DFT results

r2SCAN predicts that the a-SiO2/a-HfO2 heterostructure with a ternary oxide interlayer of 75 cation% Dy and 25 cation% Ba (remark: a learned potential made the glass) has a thickness added by the inserted layer of 2.69 Å and an energy per cation with respect to the bulk crystalline oxide of -0.510 eV.
r2SCAN predicts that Ga2In4PdLa [#123] has a bulk modulus K of 74 GPa.
r2SCAN gives Sn2AuNiSr [#129] a Sr 4d contribution to N(E_F) in states per eV per Sr atom of 0.40, a Ni 3d contribution to N(E_F) in states per eV per Ni atom of 0.42, an Au 5d contribution to N(E_F) in states per eV per Au atom of 0.10, a Sn 5s contribution to N(E_F) in states per eV per Sn atom of 0.044 and a Sn 5p contribution to N(E_F) in states per eV per Sn atom of 0.44.
r2SCAN predicts that EuTiO3 [I4/mcm] has a n(Eu 5d) per atom summed over filled states of 0.9, an occupied Eu 5d band center relative to the Fermi level of -5.50 eV, a n(Eu 4f) per atom summed over filled states of 6.8, an occupied Eu 4f band center relative to the Fermi level of -0.22 eV, a n(Ti 3d) per atom summed over filled states of 2.0 and an occupied Ti 3d band center relative to the Fermi level of -5.78 eV.
PBEsol gives In2ZrF6 [C2/m] (-2% uniaxial strain along [100]) (remark: without LO-TO splitting) a highest optical phonon frequency at Γ of 569 cm⁻¹.
HSE06 predicts that CuGeSiP3 [#8] has a computed E_gap of 0.38 eV.
r²SCAN+U+rVV10 gives rubidium manganese bromide (RbMnBr3) [#194] a ΔE to next VB (same spin) of 0.00 eV.
r²SCAN+rVV10 predicts that C6H6LiNO4 [#14] has a volume of 9.3 Å3/atom. In the lab, it shows a volume of 9.57 Å³/atom (130 K, diffraction).
r2SCAN predicts that Fe4YAs12 [#204] has a magnetization of 0.040 T and a spin polarization at E_F of -96 %.
r²SCAN+rVV10 shifted to the HSE06 gap gives SnAlCuSe4 [#82] a refractive index for 589 nm light polarised normal to the c axis of 3.30 and a n (E ∥ c, λ = 589 nm) of 3.38.
r2SCAN predicts that Ti2Au2C [R-3m] has a volume of 14.7 Å3/atom.
LAK gives LBO (lithium triborate) [#33] a volume of 8.9 Å3/atom. In the lab, LiB3O5 (Pna21) shows a volume of 8.98 Å³/atom (173 K, diffraction).
r²SCAN+rVV10 gives K2CdSnBr6 [R3] an energy above the ground-state hull of 47 meV atom⁻¹, an atomization energy per atom of 2.88 eV/atom, a theoretical density of 3.90 g/cc and an E_form (SOC) of -1.325 eV/atom.
r2SCAN predicts that Sn4PtRuCa2 [#38] has a Ca 3d contribution to N(E_F) in states per eV per Ca atom of 0.25, a Ru 4d contribution to N(E_F) in states per eV per Ru atom of 0.72, a Pt 5d contribution to N(E_F) in states per eV per Pt atom of 0.15, a Sn 5s contribution to N(E_F) in states per eV per Sn atom of 0.041 and a Sn 5p contribution to N(E_F) in states per eV per Sn atom of 0.28.
r2SCAN gives Sc4AsP2S [#10] an imaginary part of the interband dielectric function at 0.5 eV of 2.9, an imaginary part of the interband dielectric function at 0.75 eV of 1.0, an imaginary part of the interband dielectric function at 1 eV of 2.3, an imaginary part of the interband dielectric function at 1.25 eV of 4.7, an imaginary part of the interband dielectric function at 1.5 eV of 7.1 and an imaginary part of the interband dielectric function at 2 eV of 8.1.
BEEF-vdW gives La2Y2PSbBi2 [#10] a heat of formation of -1.11 eV/atom.
TPSS predicts that beta-barium hexafluorozirconate has a computed smallest direct gap of 6.878 eV.
r2SCAN gives SnIn2Ir3Y3 [#38] a reflectivity for light of wavelength 450 nm of 51 %, a reflectivity for light of wavelength 550 nm of 43 %, a reflectivity for light of wavelength 633 nm of 44 % and a reflectivity for light of wavelength 650 nm of 47 %.
r2SCAN gives a-HfO2 with a largely disordered HfIr metal gate, with 7 O/nm² at the interface (remark: a learned potential made the glass; this method failed its lab check) an effective work function of 3.934 eV.
r²SCAN+rVV10 gives InMn2AgTe4 [#121] a density-of-states mass of conduction electrons of 0.74 m_0, an electron effective density of states (Nc) at 300 K of 1.6e+19 cm⁻³, an energy distance to the next-lowest conduction band with the same spin orientation of 0.60 eV, an effective mass of a hole (m*_h) of 1.6 m_0, a valence band DOS mass of 4.1 m_0 and an effective valence band density of states (300 K) of 2.1e+20 cm⁻³.
r2SCAN predicts that YScO4 [#8] (evaluated at temperature T = 300 K) has a 100 × F_cubic/F_harmonic at classical thermal displacements of 17, a four-phonon percentage of the total scattering rate of heat-carrying phonons of 3 and a percent of lattice heat conduction due to interband phonon tunneling of 2.
HSE06 + SOC gives mobile electrons in Sn2RuNiTa2 [#122] a peak relaxation-time-normalized power factor at 300 K of 6.1 ×10¹⁰ W/(m K² s), a peak relaxation-time-normalized power factor at 600 K of 17 ×10¹⁰ W/(m K² s) and a peak relaxation-time-normalized power factor at 900 K of 31 ×10¹⁰ W/(m K² s).
r²SCAN+rVV10 predicts that AuNaTe [#194] has a shear elastic modulus of 13.4 GPa, a modulus of elasticity in tension of 36.0 GPa, a Poisson ratio of 0.35, a theoretical density of 7.48 g/cc, a bulk modulus B of 27.9 GPa and a universal anisotropy of 3.0.
r²SCAN + SOC gives free holes in NaGe3P3 [#26] a Seebeck coefficient α for a doping density of 1e+18/cm³ at 600 K of 670 μV/K, a Seebeck coefficient α for a doping density of 1e+19/cm³ at 600 K of 472 μV/K, a Seebeck coefficient α for a doping density of 1e+20/cm³ at 600 K of 275 μV/K and a Seebeck coefficient α for a doping density of 1e+21/cm³ at 600 K of 91 μV/K.
r2SCAN gives Mg2PdAl3 [P63/mmc] a reflectivity for light of wavelength 450 nm of 68 %, a reflectivity for light of wavelength 550 nm of 68 %, a reflectivity for light of wavelength 633 nm of 70 % and a reflectivity for light of wavelength 650 nm of 69 %.
r2SCAN predicts that PdSmSi [#62] has a real permittivity ε′ at 633 nm of 1.2 and an imaginary relative permittivity (2nk) at 633 nm of 13.
r²SCAN+rVV10 gives Cs2Mg3SiAs4 [C222] an energy separation between the two highest valence bands of 0.20 eV.
r2SCAN gives InYS2 [#166] a theoretical density of 4.32 g/cc, an E_compound − E_competing phases of 58 meV atom⁻¹ and an atomization energy per atom of 4.73 eV/atom.
r2SCAN gives the (100) surface of Mo3IrPt2 [P2/m] (4.9 Å film) an E_vac − E_F of 5.16 eV.
r²SCAN with HSE06 band edges gives Zr on Y's site in LaYZn2As2O2 [P4mm] a ZPL energy for hole capture by the 0 charge state of 1.24 eV, a d_FC (hole capture, initial charge state 0) of 0.33 eV, an average vibrational quantum for hole capture by a center of charge 0 of 55 meV, a lower-bound Huang-Rhys factor for capture of a hole by the defect with charge 0 of 6.1, a classical NMP hole-capture barrier (initial charge state 0) of 0.62 eV and a vertical emission energy for radiative hole capture by the 0 state of 0.91 eV.
r²SCAN with HSE06 band edges gives the point defect Sb_Sn in pirquitasite (silver zinc tin sulfide) [#82] a PL FWHM (300 K, hole capture, initial charge 0) of 0.34 eV.
r2SCAN gives K4CdV5O15Cl [P4] an ε_s of 15.0.